Task: estimate the DFT (r2SCAN) result for tetragonal Ba-Rh-Zn compound BaRh₂Zn₂ in I4/mmm.
Answer: absorption of a small sphere in water (400 to 700 nm) 17 μm²/μm³ and absorption of a small sphere in water (700 to 1350 nm) 7.1 μm²/μm³

Task: estimate the r2SCAN+rVV10 result for tetragonal gallium tin germanide Ga₂Sn₂Ge in I-4.
Answer: computed band gap 0.00 eV

Task: estimate the r2SCAN+rVV10 result for orthorhombic zinc beryllium selenide ZnBe₄Se₅ in Cmc2₁.
Answer: volume 18.1 Å³ per atom

Q: What does r2SCAN+rVV10 give for cubic Ag(111)/cubic InAs(110), coincidence cell 3 (remark: this method failed a lab check: work of separation)?
A: The work of separation is 1.16 J/m².

Q: What does DFT (r2SCAN) give for tetragonal inverse spinel zinc germanate (600 K)?
A: The cubic forces at classical thermal displacements percent of harmonic is 20, the four phonon percent of heat carrying phonons scattering is 10 and the tunnelling percent of conductivity is 15.

Q: What does DFT (r2SCAN) give for orthorhombic Sr-Zn-Sn compound Sr₂Zn₅Sn in Cmcm?
A: The interband ε2 (0.5 eV) is 68, the interband ε2 (0.75 eV) is 53, the interband ε2 (1 eV) is 41, the interband ε2 (1.25 eV) is 28, the interband ε2 (1.5 eV) is 20 and the interband ε2 (2 eV) is 21.

Q: What does DFT (r2SCAN) give for rhombohedral Sr-Ni-Rh-Cu compound SrNiRhCu in R3m?
A: The permittivity at 633 nm (ε1) is -3.4 and the permittivity at 633 nm (ε2) is 19.

Task: estimate the PBEsol+DMFT result for Ag3Mn3VS8 in R-3m (+0.75% biaxial strain in the (0001) plane).
Answer: computed band gap 0.00 eV

Q: What does r2SCAN with the coupling to phonons give for orthorhombic La-Au-In compound La₂Au₃In₅ in Cmc2₁?
A: The Sommerfeld coefficient γ in r2SCAN is 15.51 mJ/(mol K²).

Q: What does DFT (r2SCAN) give for Co3C in Pnma?
A: The bulk modulus is 250 GPa.
In experiments on Co3C (Pnma), the bulk modulus is 237 GPa (synchrotron XRD in a diamond anvil cell).

Q: What does r2SCAN+rVV10 give for monoclinic lithium yttrium bromide (Li₃YBr₆) in C2/c?
A: The electron mass (along a) is 1.3 m_e, the electron mass (along b) is 1.5 m_e and the electron mass (normal to the ab plane) is 1.6 m_e.

Q: What does r2SCAN+rVV10 give for tetragonal strontium calcium indium nitride Sr₂CaInN in P4/mmm?
A: The plasma frequency is 1.90 eV, the rms Fermi velocity is 2.89 ×10⁵ m/s, the resistivity times mean free path is 42.4 ×10⁻¹⁶ Ω m², the lowest plasma frequency is 0.75 eV, the highest plasma frequency is 2.27 eV and the resistivity times mean free path along best axis is 30.7 ×10⁻¹⁶ Ω m².

Task: estimate the DFT (r2SCAN) result for orthorhombic K₂CuCl₂F₂ in Cmce.
Answer: formation energy -2.12 eV per atom

Task: estimate the DFT (r2SCAN) result for ZnSe in R3m.
Answer: formation energy -0.85 eV per atom
Experiment gives ZnSe (F-43m) a formation enthalpy of -163.2 kJ/mol (298 K).

Task: estimate the HSEsol result for Cu3Co4Ru in Cm (on the lattice of Rh3Co4Ru).
Answer: density of states within about 0.2 eV of the Fermi level 0.291 states/eV per atom, spin polarisation near the Fermi level -3.22 % and largest spin moment on one atom 2.243 μB

Q: What does DFT (r2SCAN) give for orthorhombic Sr-Rh-Sn compound Sr₂Rh₃Sn₅ in Ibam?
A: The electrons per atom (filled shells, Rh 4d) is 8.6, the band centre from the Fermi level (filled shells, Rh 4d) is -2.37 eV, the electrons per atom (filled shells, Sn 5s) is 1.5, the band centre from the Fermi level (filled shells, Sn 5s) is -7.59 eV, the electrons per atom (filled shells, Sn 5p) is 2.8 and the band centre from the Fermi level (filled shells, Sn 5p) is -2.94 eV.